With PBEsol+D3, we obtain for MgAl2SnO6 (magnesium aluminum tin oxide) (P-3m1, No. 164) a volume of 10.9 Å³ per atom.
Calculations on Sb2Ga2SSe5 (Cm) with r²SCAN+D3(BJ) yield a volume of 24.3 Å³ per atom.
With r²SCAN, we obtain for the Pt-Zr-Al compound Pt2ZrAl (P63/mmc, No. 194) (NSP calculation) a volume of 17.2 Å³ per atom.
With r²SCAN+rVV10, we obtain for CoRuS2 (cobalt ruthenium sulfide) (P-4m2, No. 115) a volume of 16.8 Å³ per atom.
With r²SCAN, we obtain for PbV2O6 (lead vanadium oxide) (Pnma, No. 62) a volume of 12.7 Å³ per atom.
Calculations on AlB2-type MnB2 (P6/mmm, No. 191) with r²SCAN yield a volume of 7.9 Å³ per atom. Experimentally, it has a volume of 7.92 Å³/atom (diffraction).
Calculations on the Ta-Nb-W compound Ta4NbW (C2/m, No. 12) with r²SCAN yield a volume of 17.6 Å³ per atom.
With rev-vdW-DF2, we obtain for LaHAt2 (R3m, No. 160) a volume of 31.3 Å³ per atom.